Calculations on SrSn2O5 (space group Cmcm) with HSE06 hybrid DFT yield a volume per atom of 14 Å³ per atom.
With DFT (PBEsol), we obtain for magnesium orthosilicate (Mg2SiO4) (space group P-3m1) ([1-100] axis strained uniaxially by -1.5%) a volume per atom of 10 Å³ per atom. When unstrained Mg2SiO4 (Pnma) is measured, the volume is 10.31 Å³/atom (77 K, diffraction).
Calculations on Ti3S2Se4 (space group P3m1) with r2SCAN+D3(BJ) yield a volume per atom of 21 Å³ per atom.
With HSE06 hybrid DFT, we obtain for rock salt zinc(II) oxide (space group Fm-3m) ([001] axis strained uniaxially by -0.75%) a volume per atom of 10 Å³ per atom. In the lab, unstrained ZnO (P63mc) shows a volume of 11.90 Å³/atom (293 K, diffraction).
Calculations on TiTaSe4 (space group P2/m) with r2SCAN+rVV10 yield a volume per atom of 23 Å³ per atom.
With r2SCAN meta-GGA, we obtain for La8PdPt5 (space group I-4) a volume per atom of 27 Å³ per atom.
With r2SCAN+SOC, we obtain for Nb2WMo9 (space group Immm) a volume per atom of 16 Å³ per atom.
With r2SCAN meta-GGA, we obtain for K3OCl (space group P4/mbm) a volume per atom of 27 Å³ per atom.
With r2SCAN+rVV10, we obtain for La3SnS2 (space group Immm) a volume per atom of 29 Å³ per atom.
Calculations on copper ditelluride (CuTe2) (space group P-3m1) with r2SCAN+rVV10 yield a volume per atom of 23 Å³ per atom.
Calculations on TlTa4Sb11O32 (space group P1) with r2SCAN meta-GGA yield a volume per atom of 13 Å³ per atom.
Calculations on Rb4Mg3H10 (space group Cmce) with r2SCAN meta-GGA yield a volume per atom of 17 Å³ per atom.
With rSCAN, we obtain for B2 VRu (space group Pm-3m) (ε_biax = -3% in the (111) plane) a volume per atom of 13 Å³ per atom. When unstrained VRu (Pm-3m) is measured, the volume is 13.50 Å³/atom (diffraction).
With vdW-DF2, we obtain for MgRhZn (space group Pm) a volume per atom of 16 Å³ per atom.
Calculations on Rb3Pb2PuS6 (space group C2/m) with r2SCAN+rVV10 yield a volume per atom of 29 Å³ per atom.
Calculations on Co2Al3 (space group P63/mmc) (6 GPa) with DFT (PBEsol) yield a volume per atom of 14 Å³ per atom.
Calculations on C17H18N2O3 (space group P-1) with r2SCAN+rVV10 yield a volume per atom of 9 Å³ per atom.
With SevenNet-l3i5 (machine-learned potential), we obtain for Pt3Ag (space group Pmm2) a volume per atom of 16 Å³ per atom. When Pt3Ag (Pm-3m) is measured, the volume is 14.83 Å³/atom (diffraction).
Calculations on La2O3 (space group P63mc) with r2SCAN meta-GGA yield a volume per atom of 16 Å³ per atom. As measured, La2O3 (Ia-3) has a volume of 18.62 Å³/atom (diffraction).
With rSCAN, we obtain for TaNb2W3C3 (space group P3m1) a volume per atom of 13 Å³ per atom.
With r2SCAN meta-GGA, we obtain for PuRh3B2 (space group P6/mmm) a volume per atom of 13 Å³ per atom.
With r2SCAN+rVV10, we obtain for Sn4SbTe2Se (space group P2/m) a volume per atom of 29 Å³ per atom.
With vdW-DF3-opt2, we obtain for Pt2HgPo3 (space group P-3m1) a volume per atom of 27 Å³ per atom.
With BLYP, we obtain for ZrTiZn2Si4 (space group P4mm) a volume per atom of 16 Å³ per atom.
With PET-OMat-S (machine-learned potential), we obtain for CrMoCN (space group P-3m1) a volume per atom of 9 Å³ per atom.
Calculations on Cs2MgPo2 (space group Ibam) with r2SCAN+rVV10 yield a volume per atom of 47 Å³ per atom.
Calculations on strontium nitride fluoride (Sr2NF) (space group Fd-3m) with HSE06 hybrid DFT yield a volume per atom of 19 Å³ per atom.
With r2SCAN+rVV10, we obtain for WMo2Te2Se4 (space group P3m1) a volume per atom of 23 Å³ per atom.
With MACE-MPA-0 (machine-learned potential), we obtain for Fe3GaSb2 (space group P6/mmm) a volume per atom of 17 Å³ per atom.
Calculations on strontium dialuminate (SrAl4O7) (space group C2/c) with r2SCAN meta-GGA yield a volume per atom of 13 Å³ per atom. Experimentally, it has a volume of 13.03 Å³/atom (diffraction).
Calculations on IrPd2Ge4 (space group P-1) with r2SCAN meta-GGA yield a volume per atom of 17 Å³ per atom.
Calculations on HfMoFe (space group Imma) with SevenNet-0 (machine-learned potential) yield a volume per atom of 16 Å³ per atom.